{"compound": "Na3InP2", "space_group": "No. 72", "method": "r2SCAN+D3(BJ)-ATM", "computed minimum direct energy gap [eV]": 1.389, "lab value": "Na3InP2 (P21/c): band gap 1.37 eV (powder, UV-Vis reflectance)"}
{"compound": "MnPt4Cu3", "space_group": "No. 166", "system": "(0001) facet, sites: 1", "method": "RPA, on RPBE's structures", "F adsorption energy (RPA) [eV]": -0.62}
{"compound": "Mg3Pd2Zn2Ga4", "space_group": "No. 164", "method": "r²SCAN", "nearest-neighbour bond length d(Pd–Ga) [Å]": 2.53, "nearest-neighbour bond length d(Zn–Ga) [Å]": 2.59, "nearest-neighbour bond length d(Mg–Ga) [Å]": 2.78}
{"compound": "IrSi (101)/Cu2CdSiSe4 (010)", "method": "r2SCAN+rVV10", "shortest interatomic distance across the interface [Å]": 2.42}
{"compound": "BePbZnCdS4", "space_group": "I-4", "method": "PBEsol", "volume [Å3/atom]": 21.5}
{"compound": "Ag2PbS3", "space_group": "No. 36", "method": "SevenNet-0 (machine-learned potential)", "K_0 [GPa]": 49}
{"compound": "SrAg2In2", "space_group": "C2/m", "method": "r²SCAN", "colour parameter L*": 85, "a* coordinate in CIELAB color space": 2, "CIELAB b* (+ yellow, − blue)": 7, "chroma in the CIE L*a*b* colour space": 7}
{"compound": "cubic double perovskite strontium zinc tungstate", "system": "conduction electrons", "method": "HSE06 with spin–orbit coupling", "thermopower at 600 K for a doping level of 1e+18 cm⁻³ [uV/K]": -799, "thermopower at 600 K for a doping level of 1e+19 cm⁻³ [uV/K]": -601, "thermopower at 600 K for a doping level of 1e+20 cm⁻³ [uV/K]": -403, "thermopower at 600 K for a doping level of 1e+21 cm⁻³ [uV/K]": -208}
{"compound": "Cr2Pd9In", "space_group": "P4/mmm", "method": "r2SCAN with spin–orbit coupling", "E_MAE [meV per magnetic atom]": -0.093}
{"compound": "CsCr5Se8", "space_group": "No. 12", "method": "PBEsol", "magnetic moment [μ_B/atom]": 1.07}
{"compound": "Ca3BiP", "space_group": "Pnma", "method": "r2SCAN+rVV10", "valence-band separation E_v1 − E_v2 [eV]": 0.00}
{"compound": "AgSeS", "space_group": "No. 160", "method": "r²SCAN", "unscreened Drude plasma frequency ħω_p [eV]": 4.75, "minimum unscreened plasma energy over polarizations [eV]": 4.56, "lowest plasmon energy ħω_pl [eV]": 4.50, "transparency bandwidth above the plasmon resonance [eV]": 0.00, "LSPR quality factor −ε′/ε″ (λ = 633 nm)": 0.25, "solar energy absorption of an opaque layer [%]": 50}
{"compound": "ZrAgZn2", "space_group": "No. 225", "method": "optB88-vdW", "computed band gap [eV]": 0.00}
{"compound": "NiP2O7", "space_group": "P21", "system": "at 300 K", "method": "r2SCAN+U", "single-grain lattice thermal conductivity κ_l (a axis, 100 nm grain) [W/m-K]": 5.2, "lattice thermal conductivity along the b axis within a single 100 nm grain [W/m-K]": 2.9, "κ_L ∥ c (within one 100 nm grain) [W/m-K]": 3.3}
{"compound": "glassy Zr26.1Y9.7O59.1N5.1", "method": "r²SCAN", "remark": "a learned potential made the glass", "total dielectric constant (electronic + ionic)": 22.8}
{"compound": "NiSeO2", "space_group": "No. 1", "method": "r2SCAN+U", "F_vib(50 K) [meV per atom]": 56, "F_vib(100 K) [meV per atom]": 53, "F_vib(200 K) [meV per atom]": 40, "F_vib(298 K) [meV per atom]": 18, "F_vib(600 K) [meV per atom]": -87, "F_vib(1000 K) [meV per atom]": -282}
{"compound": "1L-MoTe2/1L-MgPSe3", "method": "r2SCAN+rVV10 with HSE06 band edges", "remark": "this method failed a lab check: barrier for holes", "E_v(MgPSe3) - E_v(MoTe2) [eV]": -1.541}
{"compound": "Li2Pd3B", "space_group": "No. 212", "system": "(221) facet", "method": "r²SCAN", "surface energy [J/m²]": 1.34}
{"compound": "C4H5N3O2", "space_group": "P1", "system": "+2% uniaxial strain along [010]", "method": "HSE06+D3", "volume [Å3/atom]": 9.7, "lab value": "unstrained C4H5N3O2 (P1): volume 9.69 Å³/atom (105 K, diffraction)"}
{"compound": "Mg2IrAuSb2", "space_group": "P-4m2", "method": "r2SCAN+rVV10", "mass per unit volume [g/cc]": 8.95, "energy above the convex hull of competing phases [meV per atom]": 14, "cohesive energy of the solid [eV/atom]": 3.92, "Fermi-level density of states [per eV per atom]": 0.35}
{"compound": "TaZn2", "space_group": "No. 194", "method": "r²SCAN", "interband contribution to ε_2 at 3 eV": 12, "interband contribution to ε_2 at 5 eV": 9.3}
{"compound": "AgInTeSe", "space_group": "Cc", "method": "r2SCAN with spin–orbit coupling", "remark": "The undoped crystal's own electrons and holes change the coefficient by 10 μV/K or more up to 10¹⁸ per cm³ at 600 K and up to 10¹⁹ at 900 K, and the second set's often at heavier doping and lower temperature too. Those values, of which some even have their sign reversed, hang on the gap, and on giving electrons and holes the same relaxation time. r2SCAN usually makes a gap too narrow. HSE06 gives these bands a gap of 0.81 eV", "intrinsic Seebeck coefficient along the direction of highest electrical conductivity at 300 K [uV/K]": -381, "intrinsic Seebeck coefficient along the direction of highest electrical conductivity at 600 K [uV/K]": -236, "intrinsic Seebeck coefficient along the direction of highest electrical conductivity at 900 K [uV/K]": -163, "intrinsic S at T = 300 K along the principal axis with the second-largest σ [uV/K]": -532, "intrinsic S at T = 600 K along the principal axis with the second-largest σ [uV/K]": -270, "intrinsic S at T = 900 K along the principal axis with the second-largest σ [uV/K]": -186}
{"compound": "Cs2PdC2", "space_group": "P-3m1", "system": "electrons", "method": "HSE06 with spin–orbit coupling", "thermopower at 900 K for a doping level of 1e+18 cm⁻³ [uV/K]": -730, "thermopower at 900 K for a doping level of 1e+19 cm⁻³ [uV/K]": -532, "thermopower at 900 K for a doping level of 1e+20 cm⁻³ [uV/K]": -335, "thermopower at 900 K for a doping level of 1e+21 cm⁻³ [uV/K]": -150}
{"compound": "Mg2Co3Ge", "space_group": "No. 194", "method": "r²SCAN", "maximum local spin magnetic moment μ_spin within a sphere [Bohr magnetons]": 1.72, "total energy of the lowest non-AM ordering minus that of the lowest AM ordering [meV per magnetic atom]": -189}
{"compound": "Pb2SiSe4", "space_group": "No. 14", "method": "r2SCAN+rVV10", "valence-band separation E_v1 − E_v2 [eV]": 0.00}
{"compound": "AgPd3Cl8", "space_group": "No. 12", "method": "r2SCAN+rVV10", "VB1–VB2 splitting in the spin channel of the VBM [eV]": 0.11}
{"compound": "americium(III) chloride", "space_group": "No. 176", "method": "r2SCAN shifted to the HSE06 gap", "computed E_onset − E_g [eV]": 0.08, "threshold energy for direct absorption of 10 per micrometer [eV]": 2.84, "direct absorption coefficient at 589 nm [per μm]": 0.00, "ideal solar cell efficiency for a 0.5 μm thick absorber with direct absorption only [%]": 7.1}
{"compound": "NaSbSe2", "space_group": "No. 160", "method": "rSCAN", "computed minimum direct energy gap [eV]": 1.161, "lab value": "NaSbSe2 (Fm-3m): band gap 1.3 eV (298 K, approximate)"}
{"compound": "calcium peroxide", "space_group": "No. 71", "system": "under biaxial strain of -2.25% in the (100) plane", "method": "PET-OMat-S (machine-learned potential)", "energy relative to the unstrained structure [meV per atom]": 6.681, "avg. in-plane stress (+ = tension) [GPa]": -3.773}
{"compound": "GaB2NAs2", "space_group": "No. 156", "method": "HSE06", "volume [Å3/atom]": 13.0}
{"compound": "AgAuSbTe3", "space_group": "P21/m", "method": "r2SCAN+rVV10", "avg. Bader charge (Ag) [e]": 0.16, "avg. Bader charge (Au) [e]": -0.24, "avg. Bader charge (Sb) [e]": 0.56, "avg. Bader charge (Te) [e]": -0.16}
{"compound": "Mg3WO6", "space_group": "No. 148", "system": "O interstitial", "method": "HSE06", "double donor level (+2/+1) above E_v [eV]": 0.97, "double donor level (+2/+1) below E_c [eV]": 3.84, "donor level (+1/0) above E_v [eV]": 1.44, "donor level (+1/0) below E_c [eV]": 3.36, "transition level (0/-2) above E_v [eV]": 2.76, "transition level (0/-2) below E_c [eV]": 2.04}